Computed values

Crystal, Symmetry, System, experiment, Theory, Theoretical band gap [eV]
Nb3WSe8, "Cm, No. 8", "ultrathin sheet, 2L", -, OFR2, 0.00
hcp Cd, -, -, "band gap 0 eV (a metal, no gap)", MS0, 0.00
AgNi2Si, "I4/mcm, No. 140", -, -, DFT-HSE06, 0.00
Sc4CS3, I4/mmm, "(100) surface, 5.0 Å film", -, DFT-HSE06, 0.00